## YNiH3SO7 (Pnma, Z = 4, 293 K, diffraction)
Experimental results
cell volume V: 520.9 Å³